DFT results

orthorhombic BLa$_{3}$N$_{2}$O$_{3}$ [Pnma, no. 62]
functional: r2SCAN+SOC
Seebeck coefficient S of the undoped material at 900 K: -633 μV/K

tetragonal BaSbY [P4/nmm, no. 129]
functional: WC
formation enthalpy: -0.9 eV atom⁻¹

monoclinic Al$_{4}$CuInSe$_{8}$ [C2, no. 5]
functional: r2SCAN
n-type DOS effective mass: 0.24 mₑ
conduction band effective density of states N$_{c}$ at 300 K: 3e+18 cm^-3
gap to the next-higher conduction band: 1.11 eV
valence-band hole effective mass: 4.9 mₑ
valence-band density-of-states effective mass: 10 mₑ
effective density of states in the valence band at 300 K: 8e+20 cm^-3

Ba2Hf7O16 [R-3]
functional: r2SCAN
electron polaron level depth (E$_{CBM}$ − ε$_{pol}$): 1.21 eV
stabilization energy due to electron self-trapping: 0.10 eV
energy level below the CBM of an electron self-trapped on Hf: 1.21 eV

rhombohedral InSnTe [R$\bar{3}$m, no. 166]
functional: r2SCAN+SOC
remark: The undoped crystal's own electrons and holes change the coefficient by 10 μV/K or more up to 10¹⁸ per cm³ at 300 K, up to 10¹⁹ at 600 K and up to 10¹⁹ at 900 K, and the second set's often at heavier doping and lower temperature too. Those values, of which some even have their sign reversed, hang on the gap, and on giving electrons and holes the same relaxation time. r2SCAN usually makes a gap too narrow. HSE06 gives these bands a gap of 0.20 eV
Seebeck coefficient S of the undoped material at 300 K: -45 μV/K
Seebeck coefficient S of the undoped material at 600 K: -48 μV/K
Seebeck coefficient S of the undoped material at 900 K: -72 μV/K

trigonal Cu$_{2}$HfP$_{2}$ [P$\bar{3}$m1, no. 164]
functional: PBEsol+SOC
intrinsic resistivity at 300 K: 20 uOhm cm

ZnGd3O [R-3m]
functional: r2SCAN
DOS near E$_{F}$ (about ±0.4 eV): 0.650 states/eV per atom
shear modulus (VRH average): 46.95 GPa
Young's modulus (Voigt–Reuss–Hill average): 117.8 GPa
c$_{11}$: 139.3 GPa
c$_{12}$: 48.80 GPa
c$_{13}$: 52.58 GPa

bixbyite In$_{2}$O$_{3}$ [Ia$\bar{3}$, no. 206], In-site Zn
functional: r2SCAN
trap level E$_{t}$ − E$_{v}$ (1-/0): 0.52 eV

monoclinic F$_{6}$InRh [C2/m, no. 12], T = 300 K
functional: r2SCAN+rVV10
median group velocity v$_{g}$ of the heat carriers in the most thermally resistive direction: 1.8 km/s
κ-weighted median phonon lifetime for transport along the least conductive direction: 5.1 ps

rhombohedral Al$_{2}$Mo$_{3}$Ti$_{3}$ [R32, no. 155], (10$\bar{1}$0) face, film thickness 6.1 Å
functional: HSE06
theoretical bandgap energy: 0.0 eV

tetragonal CdIn$_{6}$Rb [P4/mmm, no. 123]
functional: r2SCAN
interband ε$_{2}$ at 3 eV: 12
interband ε$_{2}$ at 5 eV: 2.6

triclinic In$_{2}$STe$_{3}$Zn [P1, no. 1]
functional: r2SCAN+rVV10
second-order elastic constant C$_{45}$: 0.2 GPa
second-order elastic constant C$_{46}$: 0.3 GPa
second-order elastic constant C$_{56}$: 0.2 GPa

CaIrAs [I41md], 193Ir Mössbauer spectrum
functional: r2SCAN
δ(Ir) relative to metallic Ir: 0.49 mm/s

cubic Bi$_{12}$CaIr$_{4}$ [Im$\bar{3}$, no. 204]
functional: r2SCAN+rVV10
V/N: 27 Å^3/atom

monoclinic AsO$_{4}$Sb [C2/c, no. 15]
functional: r2SCAN
n-type DOS effective mass: 1.5 mₑ
conduction band effective density of states N$_{c}$ at 300 K: 4.6e+19 cm^-3
gap to the next-higher conduction band: 1.10 eV
valence-band hole effective mass: 4.7 mₑ
valence-band density-of-states effective mass: 9.9 mₑ
effective density of states in the valence band at 300 K: 7.8e+20 cm^-3

amorphous Nb$_{16.2}$Ti$_{14.4}$O$_{69.4}$
functional: r2SCAN+rVV10
remark: a learned potential made the glass; this method failed its lab check; its conductivities tend to be low
Allen-Feldman thermal conductivity at 300 K: 0.907 W/m·K
thermal diffusivity a (T = 300 K): 0.389 mm²/s

Ca3PI3 [I4132]
functional: r2SCAN+rVV10
lattice vibrational free energy at 50 K: 24 meV atom⁻¹
lattice vibrational free energy at 100 K: 18 meV atom⁻¹
lattice vibrational free energy at 200 K: -6 meV atom⁻¹
lattice vibrational free energy at 298 K: -42 meV atom⁻¹
lattice vibrational free energy at 600 K: -196 meV atom⁻¹
lattice vibrational free energy at 1000 K: -460 meV atom⁻¹

trigonal MoS$_{5}$Se$_{3}$W$_{3}$ [P3m1, no. 156]
functional: rVV10
theoretical bandgap energy: 0.6 eV

MgO$_{3}$Si ilmenite, O-site N
functional: r2SCAN with HSE06 band edges
ZPL energy for electron capture by the 0 charge state: 4.82 eV
lattice relaxation energy for electron capture by the 0 charge state: 1.37 eV
average phonon energy for electron capture in charge state 0: 85 meV
lower limit of the Huang-Rhys parameter for electron capture at q = 0: 16.1
photoluminescence peak energy for radiative recombination of a conduction-band electron with the defect in charge state 0: 3.45 eV

cubic CoFeSiTi [F$\bar{4}$3m, no. 216], (210) face
functional: r2SCAN
surface energy γ: 2.6 J/m²

hexagonal CaGa$_{2}$Pd$_{4}$Y [P$\bar{6}$m2, no. 187]
functional: r2SCAN
reflectivity at 450 nm: 43 %
reflectivity at 550 nm: 48 %
reflectivity at 633 nm: 64 %
reflectivity at 650 nm: 66 %

scheelite-type O$_{4}$VY, under an applied pressure of 6 GPa
functional: CHGNet 0.3.0 (machine-learned potential)
V/N: 12 Å^3/atom
experiment: O4VY (I41/amd) at ambient pressure: volume 13.28 Å³/atom (diffraction)

K2W2O7 [P21/c]
functional: r2SCAN
remark: has imaginary modes
phonon ω$_{min}$ (imaginary modes negative): -56 cm^-1
maximum phonon frequency: 995 cm^-1
zone-center wavenumber ν$_{LO}$ of the highest longitudinal mode: 927 cm^-1

Co3Ni [Pmmn]
functional: r2SCAN
unscreened Drude plasma frequency ħω_p: 6.43 eV
lowest bare plasma energy over all polarisations: 6.32 eV
localized surface plasmon resonance quality factor −ε$_{1}$/ε$_{2}$ at 633 nm: 0.25
absorptance averaged over the solar spectrum in the opaque limit: 31 %
visible light transmittance of a 10 nm film: 12 %
width of the hyperbolic region: 0.00 eV

monoclinic NiYZn$_{3}$ [P2$_{1}$/m, no. 11]
functional: r2SCAN
resistivity × MFP, worst axis: 17.2 ×10⁻¹⁶ Ω m²

monoclinic AlAs$_{2}$B$_{3}$Sb$_{2}$ [Cm, no. 8]
functional: r2SCAN+SOC
theoretical bandgap energy: 0.0 eV

AgSn2Sb3 [Cc], (010) surface, ending in AgSnSb2 over Sn2Sb2
functional: r2SCAN+rVV10
work function: 4.6 eV

Sc2CoZn [P4/mmm]
functional: r2SCAN
volume-normalised absorption cross-section of a small spherical particle in water over 400–700 nm: 16 μm²/μm³
volume-normalised absorption cross-section of a small spherical particle in water over 700–1350 nm: 9.3 μm²/μm³

CdZnBe2Te4 [P21]
functional: r2SCAN+rVV10
magnetization M: 0.0 μB/atom

tetradymite-type Bi$_{2}$Se$_{2}$Te
functional: PET-MAD-S 1.6+D3(BJ) (machine-learned potential)
V/N: 31 Å^3/atom
experiment: volume 29.43 Å³/atom (diffraction)

orthorhombic AgCl$_{3}$Na$_{2}$ [Immm, no. 71]
functional: HSE06
theoretical bandgap energy: 4.0 eV

Y2Zr2O7 [Fd-3m], holes
functional: HSE06+SOC
thermoelectric power (TEP) at 300 K with doping of 1e+18 per cubic centimetre: 724 μV/K
thermoelectric power (TEP) at 300 K with doping of 1e+19 per cubic centimetre: 526 μV/K
thermoelectric power (TEP) at 300 K with doping of 1e+20 per cubic centimetre: 330 μV/K
thermoelectric power (TEP) at 300 K with doping of 1e+21 per cubic centimetre: 154 μV/K